Nd2AgRbSe4 in Cmcm, #63 | PBE | V/N: 29.9 Å3/atom
B2 OsZr | PBEsol | V/N: 17.1 Å3/atom; vs lab value: volume = 17.37 Å³/atom (diffraction)